Computed values

Formula  Symmetry  System  Method  Formation energy per atom [eV atom⁻¹]  lab value
tetragonal GaCu2CaGe  I4mm  -  optB86b-vdW  -0.37  -
Ba2ZrN2  P-3m1  -  r2SCAN+rVV10  -1.08  -
Ni5CuSb2  R-3m  -  r²SCAN  -0.06  -
CoGa3  P42/mnm  -  PET-OMATPES (a learned potential that was trained on r2SCAN), at its own relaxed structure and not DFT's  -0.20  formation enthalpy -117.6 kJ/mol (powder, 298 K, direct synthesis calorimetry)
Tl3AlCr2Se6  C2/m  -  r²SCAN  -0.74  -
Pu2SOF2  I222  -  r²SCAN  -3.29  -
orthorhombic Bi3Mg6Sb  Cmc21  -  r2SCAN+rVV10  -0.30  -
hexagonal Co3Hf7  P63mc  -  r²SCAN  -0.18  -
tetragonal NiV8  I4/mmm  -  r²SCAN  -0.07  -
tetragonal Ga2Cr2YC  P4/mmm  -  PET-OMat-S (machine-learned potential)  -0.34  -
tetragonal AlCuPdNi  I-4m2  -  r²SCAN  -0.47  -
rhombohedral Al5P3NSb  R3m  -  r2SCAN+SOC  -0.50  -
tetragonal NiNaK2F6  I4/mmm  -  r2SCAN+U  -2.67  -
RbBaSrO6Cl  R3m  -  PBEsol  -1.20  -
trigonal Ag2Li4Te3  P-3m1  -  r2SCAN+D4  -0.81  -
Co2Fe0.25Ta0.75Ga  Fm-3m  random substitutional alloy  r²SCAN  -0.32  -
tetragonal SnVHf  P4/nmm  -  r²SCAN  -0.27  -
monoclinic Cu3AsS3  C2/c  -  r²SCAN  -0.23  Cu3AsS3 (phase not stated): formation enthalpy -163.9 kJ/mol (298 K, EMF)
cubic AgKGeCl6  F-43m  -  r2SCAN+rVV10  -1.18  -
tetragonal GaZnRh4Fe2  P4/mmm  -  r²SCAN  -0.51  -
Al2CuO4 spinel  -  -  MACE-MPA-0 (a learned potential that was trained on PBE), at its own relaxed structure and not DFT's  -2.21  formation enthalpy -1824 kJ/mol (powder, DSC of the reaction with CO)
Bi2GeO5  Cm  -  r²SCAN  -1.42  -
Hf0.5Y0.5IrGe  Pnma  random substitutional alloy  r²SCAN  -0.94  -
pyrite-type ZnSe2  Pa-3  -  r²SCAN  -0.43  -
orthorhombic PuTh2P3  Immm  -  r²SCAN  -1.70  -
orthorhombic CdYCsSe3  Cmcm  -  PBEsol  -1.38  -
rhombohedral Fe15Cr2Sm2  R-3m  -  r²SCAN  0.11  -
cubic BaAg3Na4F12  Im-3  -  r²SCAN  -2.43  -
orthorhombic BiPdSb  Pmn21  -  r2SCAN+rVV10  -0.27  -
monoclinic NiPd2O6Se  C2/c  -  r2SCAN+U  -0.74  -
Lu4Ti2MgZnN2  I4/mmm  -  MACE-MPA-0 (machine-learned potential)  -0.80  -
rhombohedral AlGeS  R-3m  -  r2SCAN+D4  -0.66  -